Calculated properties

r2SCAN+rVV10 run on film of Co(101̄0) (P6₃/mmc) on LaBO₃(100) (Pnma) (remark: this method failed a lab check: work of separation) finished: ideal work of separation = 1.44 J m-2
r2SCAN with HSE06 band edges run on Bi2GeO5 (space group Cmc21), interstitial Ge (remark: further charges may be stable) finished: number of unpaired electrons in the +4 charge state = 0.00, number of unpaired electrons in the +3 charge state = 1, number of unpaired electrons in the 0 charge state = 0.00
BEEF-vdW run on Al4N2AsSb (space group Pmm2) finished: average volume per atom = 16.9 Å3/atom
HSE06+SOC run on yttrium indium zirconium selenide Y₃In₃ZrSe₈ (space group R3̄m, no. 166) finished: intrinsic carrier concentration ni at room temperature = 1e+15 cm^-3, intrinsic carrier concentration ni at T = 600 K = 3e+17 cm^-3, intrinsic carrier concentration ni at T = 900 K = 2.6e+18 cm^-3
HSE06+SOC run on indium aluminum sulfide InAlS₂ (space group C2/c, no. 15), electron transport finished: maximum power factor per unit relaxation time (PF/τ) for Seebeck magnitudes ≥ 100 μV/K at 600 K = 9.2 ×10¹⁰ W/(m K² s), maximum power factor per unit relaxation time (PF/τ) for Seebeck magnitudes ≥ 100 μV/K at 900 K = 19 ×10¹⁰ W/(m K² s)
HSE06 hybrid DFT run on PdGeS₃ (space group C2/m, no. 12), S self-interstitial (Sᵢ) (remark: further charges may be stable) finished: charge-state transition level (2+/0) referenced to the VBM = 0.16 eV, charge-state transition level (2+/0) under the CBM = 2.06 eV
r2SCAN shifted to the HSE06 gap run on K3NaSn2O6 (space group C2/m) finished: photon energy hν at the 1 per micron onset of direct absorption = 4.61 eV, calculated onset–gap separation (E_onset − E_gap) = 0.27 eV, photon energy hν at the 10 per micron onset of direct absorption = 5.09 eV, direct optical absorption coefficient α at λ = 589 nm = 0.00 per μm, photovoltaic efficiency limit of a 0.5 μm film from direct optical transitions = 0.0 %
r2SCAN meta-GGA run on thallium tantalum tungsten oxide TlTaWO₆ (space group Ima2, no. 46) finished: electron mass parallel to the a-axis = 1.7 m₀, me*[001] = 2.2 m₀, conduction-band effective mass along b = 3.2 m₀
DFT-LDA run on TaNbP2 (space group Pc), O substituting for P (next to 1 Nb and 5 Ta), 1 in 16 (remark: doubtful: it includes the strain energy of another functional's geometry) finished: energy of substitution = -0.55 eV
r2SCAN+rVV10 shifted to the HSE06 gap run on rubidium praseodymium samarium selenide Rb₃PrSm₂Se₆ (space group C2/m, no. 12) finished: index of refraction at 589 nm for light polarized perpendicular to the ab-plane = 2.32, refractive index nb at 589 nm = 2.49, refractive index n along [100] at λ = 589 nm = 2.49
r2SCAN+rVV10 run on Pr₂O₂Te (space group I4/mmm, no. 139), temperature: 300 finished: maximum directional lattice thermal conductivity at room temperature from the Boltzmann transport equation with r2SCAN = 11.39 W/m·K, κL (avg., isotopically pure, 300 K, r2SCAN-BTE) = 9.22 W/m·K, r2SCAN BTE 4ph share of heat-carrying phonon scattering at room temperature = 13.0 %, phonon mean free path at 50% cumulative lattice thermal conductivity at room temperature (BTE, r2SCAN) = 22.9 nm, lattice thermal conductivity along the a axis at room temperature from the Boltzmann transport equation with r2SCAN = 11.39 W/m·K, lattice contribution to the thermal conductivity along b at room temperature (Boltzmann transport, r2SCAN meta-GGA) = 11.39 W/m·K
r2SCAN meta-GGA run on In3Ga3N5As (space group Cm) finished: average DOS within approximately ±0.4 eV of the Fermi level = 0.069 states/eV per atom
r2SCAN+U run on Ni₆OF₁₁ (space group P1, no. 1) finished: elastic tensor component C45 = -1.3 GPa, elastic tensor component C46 = -1.4 GPa, elastic tensor component C56 = 26.0 GPa
r2SCAN+U run on LiFeSi₂O₆ (space group I4̄2d, no. 122) finished: average volume per atom = 12.6 Å3/atom; vs lab value: LiFeSi2O6 (C2/c): volume = 10.39 Å³/atom (diffraction)
r2SCAN meta-GGA run on intermetallic UAuSn (space group P6₃/mmc, no. 194) finished: Au–Sn nearest-neighbor distance = 2.74 Å, U–Au nearest-neighbor distance = 3.33 Å
r2SCAN+rVV10 run on KIn2Br3 (space group I4/mmm) finished: number of electrons in occupied 3p states per K atom = 6.0, band center ε_3p − E_VBM of occupied K states = -13.68 eV, number of electrons in occupied 5s states per In atom = 1.9, band center ε_5s − E_VBM of occupied In states = -3.03 eV, number of electrons in occupied 5p states per In atom = 0.9, number of electrons in occupied 4p states per Br atom = 5.5
DFT (PBEsol) run on hafnium zirconium bismuth phosphide Hf₃ZrBi₂P₂ (space group P3m1, no. 156) finished: average DOS within approximately ±0.2 eV of the Fermi level = 0.267 states/eV per atom
DFT (PBEsol) run on Cs₂KOCl (space group P4/mmm, no. 123) finished: electron effective mass m* = 0.38 m₀
HSE06 hybrid DFT run on Na₂PbGeCl₆ (space group R3, no. 146) finished: lowest q = 0 optical phonon frequency ν_opt (minus sign if imaginary) = 47.72 cm-1
r2SCAN meta-GGA run on Mn2PtSb6 (space group P-31m) finished: density of states at the Fermi level with spin-orbit coupling = 0.32 per eV per atom
PBEsol+SOC run on intermetallic WMn₂Pt (space group P4/mmm, no. 123), +1.6% uniaxial strain along [110] finished: calculated electronic band gap = 0.00 eV
r2SCAN meta-GGA run on intermetallic Pd₆AuZn (space group P4/mmm, no. 123) finished: L* (CIELAB colour) = 83, redness (a*) = 1, CIE 1976 b* coordinate = 2, C* = 3
r2SCAN meta-GGA run on intermetallic TaNb₄Ga₃ (space group I4/mcm, no. 140) finished: mean Ta Bader volume = 16.6 Å³, mean Nb Bader volume = 16.5 Å³, mean Ga Bader volume = 17.3 Å³
r2SCAN meta-GGA run on strontium tantalum oxide Sr₆TaO₈ (space group Fm3̄m, no. 225), at 300 K finished: 50% thermal conductivity accumulation frequency at 100 nm grain size = 70 cm-1, 90% thermal conductivity accumulation frequency at 100 nm grain size = 313 cm-1